Calculated properties

Compound; Space group; Case; Theory; Result; expt.
YScNi10; Pmmm; -; DFT (r2SCAN); "elastic modulus c44 74.3 GPa; elastic modulus c55 75.4 GPa; elastic modulus c66 78.6 GPa"; -
hexagonal Ba1 C1 Cs1 F1 O3; P-6m2, no. 187; -; SevenNet-l3i5 (machine-learned potential); lowest zone-center optical phonon frequency (negative if imaginary) 56.62 cm-1; -
PbSb2O6-type NiSb2O6; -; at 6 GPa; DFT (r2SCAN); "unit-cell edge length a 5.133 Å; unit-cell parameter c 4.317 Å; mass density 6.712 g/cm³; average nearest-neighbor distance ⟨dNN⟩ 1.993 Å; shortest bond length from Ni to its first coordination sphere 2.096 Å; longest Ni–X distance (X = first-shell neighbor) 2.096 Å"; NiSb2O6 (P-31m) at ambient pressure: a = 5.076, c = 4.533 Å (powder XRD)
cubic Mg4 Sc1 Y1; F-43m, no. 216; -; DFT (r2SCAN); "spontaneous magnetization 0.069 T; spin polarization at EF 42 %"; -